Computed values

We ran HSE06 on SrMnGe in P4/nmm, no. 129 and found that its theoretical band gap is 0.00 eV. Experiment gives CuAlCl4 (P-42c) an optical gap of 4.39 eV (powder, diffuse reflectance). We ran HSE06 on alpha-CuAlCl4 and found that its theoretical minimum direct band gap is 4.63 eV. When Bi2Sb2S2TeSe3 in Cm, no. 8 is calculated with HSE06+D3(BJ) (remark: doubtful: it includes the strain energy of another functional's geometry), the enthalpy of mixing ΔH_mix from the Cm end members BiSbSTe2 and BiSbSSe2 is -4.577 meV/atom. When Mo2Tc in P-3m1, no. 164 is calculated with linear response in PBEsol, the λ_e-ph is 1.63.